{"formula": "V₂TaTe₆", "sg": "C2/m", "xc": "r2SCAN+rVV10", "log moment slope with log volume": 0.59, "hydrostatic bulk modulus [GPa]": 32.8}
{"formula": "MnFeSbO6", "sg": "Pmn21", "xc": "r2SCAN+U", "net magnetic moment [μB per atom]": 0.00}
{"formula": "Fm-3m CaS(100) on P4/nmm ThOS(001), fit 2", "xc": "r2SCAN+rVV10 with HSE06 band edges", "valence offset (film less substrate) [eV]": 1.29, "conduction offset (film less substrate) [eV]": 2.84}
{"formula": "ScTaO4", "sg": "P21/c", "xc": "PBEsol", "bulk modulus [GPa]": 208}
{"formula": "C₂₃H₁₉N₃S₂", "sg": "C2", "xc": "r2SCAN+rVV10", "field gradient Vzz (S) [×10²¹ V/m²]": -21.1, "field gradient's asymmetry (S)": 0.79, "quadrupole coupling size (S) [MHz]": 35.4, "highest NQR line (S) [MHz]": 19.5}
{"formula": "Pd₃CuNa₄O₈", "sg": "C2/m", "xc": "HSE06", "theoretical band gap [eV]": 2.24}
{"formula": "In₃Au₂CuY₂Ca", "sg": "Amm2", "xc": "r2SCAN", "shear modulus [GPa]": 41.8, "Young's modulus [GPa]": 107, "Poisson ratio": 0.28, "density [g/cm³]": 8.45, "hydrostatic bulk modulus [GPa]": 78.9, "universal anisotropy index": 0.70}
{"formula": "m-zirconia", "case": "F_{O}–Mg_{Zr} pair", "xc": "HSE06", "remark": "the host may rearrange around F_O–Mg_Zr(+1); the host may rearrange around Mg_Zr(+2)", "binding energy (positive if they attract) (Fermi level at the host's own trapped hole's level) [eV]": -0.08}
{"formula": "Ag4Br2Cl2F", "sg": "C2/m", "xc": "r2SCAN", "Curie temperature [K]": 39, "mean field temperature [K]": 68, "Curie Weiss temperature [K]": 59, "magnon bandwidth [meV]": 710}
{"formula": "Al2WO6", "sg": "P-31m", "xc": "r2SCAN", "cohesive energy with spin-orbit coupling [eV/atom]": 6.36}
{"formula": "Mg2Al2Se4S", "sg": "P-3m1", "xc": "full matrix elements in PBEsol, on HSE06's bands", "hole mobility from full matrix elements [cm²/(V s)]": 26}
{"formula": "Cd₃TeS₂", "sg": "Fdd2", "xc": "a calculation of effective masses (r2SCAN on HSE06's structure, without spin-orbit coupling)", "density-of-states mass of the electrons [mₑ]": 0.13, "density-of-states mass of the holes [mₑ]": 0.96, "mean hole mass [mₑ]": 0.89, "electrons' least distance to the next band, among the states near their edge [eV]": 1.62, "electron mass in the lightest direction [mₑ]": 0.13, "electron mass in the heaviest direction [mₑ]": 0.14}
{"formula": "Ga₂Co₂La₂N", "sg": "C2/m", "xc": "r2SCAN", "electrons per atom (filled shells, La 5d)": 2.0, "band centre from the Fermi level (filled shells, La 5d) [eV]": -2.46, "electrons per atom (filled shells, La 4f)": 0.2, "band centre from the Fermi level (filled shells, La 4f) [eV]": -1.86, "electrons per atom (filled shells, Co 3d)": 7.7, "band centre from the Fermi level (filled shells, Co 3d) [eV]": -2.17}
{"formula": "Ni₃Sr₄C₅", "sg": "C2/m", "xc": "r2SCAN", "elastic constant (C46) [GPa]": -1.0}
{"formula": "Co₂Si/Si(110) interface, with segregated C", "xc": "r2SCAN with HSE06 band edges", "remark": "this method failed its lab check", "electron barrier [eV]": 0.59, "hole barrier [eV]": 0.53}
{"formula": "Ba3Mg2Cu2P4", "sg": "P-3m1", "case": "at 600 K", "xc": "r2SCAN", "cubic forces at classical thermal displacements percent of harmonic": 28, "four phonon percent of heat carrying phonons scattering": 13, "tunnelling percent of conductivity": 12}
{"formula": "Na₄BrO₁₂Cl₃", "sg": "R3", "xc": "r2SCAN", "energy above hull [meV/atom]": 125, "cohesive energy [eV/atom]": 2.88, "density [g/cm³]": 2.74}
{"formula": "ZnIrRhV", "sg": "Pmm2", "xc": "r2SCAN+SOC", "spin magnetisation [T]": 0.20}
{"formula": "Ag₂Ba", "sg": "P6/mmm", "xc": "r2SCAN", "resistivity at 300 K [μΩ cm]": 14.0}
{"formula": "Y₆CSe₃S₂", "sg": "C2/m", "xc": "r2SCAN", "interband ε2 (3 eV)": 4.1, "interband ε2 (5 eV)": 6.8}
{"formula": "bismuth phosphate (BiPO₄)", "sg": "I4₁/amd", "xc": "r2SCAN", "bulk modulus [GPa]": 129, "lab value": "BiPO4 (monazite-type monoclinic (phase II), P21/c): bulk modulus = 101 GPa (300 K, high-pressure powder XRD)"}
{"formula": "GaInCuAgSe₄", "sg": "I-4", "xc": "r2SCAN+rVV10", "volume [Å³ per atom]": 24.3}
{"formula": "SnCdCuO₄", "sg": "Imma", "xc": "r2SCAN+U", "electrons per atom (filled shells, Sn 5p)": 0.9, "band centre from the valence band top (filled shells, Sn 5p) [eV]": -3.98, "electrons per atom (filled shells, O 2p)": 5.1, "band centre from the valence band top (filled shells, O 2p) [eV]": -2.68}
{"formula": "SnMnS₄", "sg": "P2/m", "xc": "r2SCAN+rVV10", "volume [Å³ per atom]": 20.7}